The element Gd has an electron affinity of 20 kJ/mol. The electron affinity of He is not positive, as its atom forms no stable anion. What is the electron affinity of Ne? It is zero or negative, since the atom doesn't bind an extra electron. The electron affinity of Be is not positive, as its atom forms no stable anion. Rh has an electron affinity of 110 kJ/mol. What is the electron affinity of U? It is 30 kJ/mol. The electron affinity of Sb is 101 kJ/mol. Br's electron affinity is 325 kJ/mol. The electron affinity of W is 79 kJ/mol. For Y, the electron affinity is 30 kJ/mol.